PBEsol+SOC predicts that FeC2N2SeS in Cm, no. 8 (remark: not the ground state) has a theoretical bandgap energy of 0.00 eV.
OFR2 predicts that BaAu3Si in Pm-3m, no. 221 has a theoretical bandgap energy of 0.00 eV.
HSE gives LiBaAs in P63/mmc, no. 194 a theoretical bandgap energy of 1.54 eV.
HSE predicts that CaAuHg3 in I4mm has a theoretical bandgap energy of 0.00 eV.
HSE predicts that SrUVO6 in P312, no. 149 has a theoretical bandgap energy of 2.55 eV.
r²SCAN gives Hf3TiTa4Si4 in Amm2 (-3% uniaxial strain along [010]) a theoretical bandgap energy of 0.00 eV.
LDA gives VSeBr in P21/m, no. 11 a theoretical bandgap energy of 0.20 eV.
r²SCAN predicts that LiSbP2O7 in P21, no. 4 has a theoretical bandgap energy of 4.73 eV.
evGW@r2SCAN gives Mg2AgGaSeS3 in Cm, no. 8 a theoretical bandgap energy of 3.78 eV.
r²SCAN gives MnPtCuAl in F-43m (spins parallel) a theoretical bandgap energy of 0.00 eV.
HISS+SOC gives Cu6Pb in R-3m, no. 166 (remark: doubtful: it relaxed to a cell whose proportions differ from the given one's by over 8%) a theoretical bandgap energy of 0.00 eV.
HSE06+D3(BJ) predicts that SnW3S7Te in P3m1, no. 156 has a theoretical bandgap energy of 0.42 eV.
GW (G0W0@r2SCAN) predicts that BaTa2V2O11 in R-3m, no. 166 has a theoretical bandgap energy of 4.66 eV. When BaTa2V2O11 (R-3m) is measured, the band gap is 2.36 eV (powder, UV-vis diffuse reflectance).
GGA-PBEsol gives BeInAlTe4 in I-4, no. 82 a theoretical bandgap energy of 0.75 eV.
OFR2 predicts that VTaCSe2 in P3m1, no. 156 (+1.5% biaxial strain in the (11-20) plane) has a theoretical bandgap energy of 0.00 eV.
HSE predicts that PdPuI6 in C2/m, no. 12 has a theoretical bandgap energy of 0.79 eV.
HISS+SOC gives AgAuNiBi in P3m1, no. 156 a theoretical bandgap energy of 0.00 eV.
HSE predicts that Ba2SrZr2O7 in I4/mmm, no. 139 has a theoretical bandgap energy of 4.77 eV.
GGA-PBEsol gives Hg4SSe2Te in R3m, no. 160 a theoretical bandgap energy of 0.00 eV.
LDA gives CdIn2PbCl6 in R3, no. 146 a theoretical bandgap energy of 2.44 eV.
r²SCAN predicts that Li15Si4 in I-43d, no. 220 has a theoretical bandgap energy of 0.00 eV.
HSE predicts that ZnO in P63mc, no. 186 has a theoretical bandgap energy of 2.47 eV. In experiments on ZnO (phase not stated), the band gap is 3.37 eV (direct, bulk, approximate).
r²SCAN predicts that V2Cr4Ga3C3 in C2/c has a theoretical bandgap energy of 0.00 eV.
HSE gives Sr5CaO6 in C2/m, no. 12 a theoretical bandgap energy of 4.84 eV.
HSE predicts that (N2H6)Cl2 in Pa-3, no. 205 has a theoretical bandgap energy of 6.88 eV.
HSE06+D3 gives MgV2O2F8 in C2/m, no. 12 (-2% biaxial strain in the (001) plane) a theoretical bandgap energy of 5.49 eV.
HSE gives ScGa3HO5 in C2/m, no. 12 a theoretical bandgap energy of 4.05 eV.
HSE predicts that body-centered cubic Na has a theoretical bandgap energy of 0.00 eV. Experiment gives Na (Im-3m) a band gap of 0 eV (bcc, a metal, no gap).
GW (G0W0@r2SCAN) gives sulvanite-type Cu3NbTe4 a theoretical bandgap energy of 1.51 eV.
GGA-PBEsol predicts that Sn3GeTe4 in P2/c, no. 13 (+3% uniaxial strain along [001]) has a theoretical bandgap energy of 0.00 eV.
PBEsol+D3(BJ) predicts that an atomically thin sheet of Ga6Se5S in Cm, no. 8 (2 layers) has a theoretical bandgap energy of 1.54 eV.
GGA-PBEsol gives Ni4FeGa5 in P4/mmm a theoretical bandgap energy of 0.00 eV.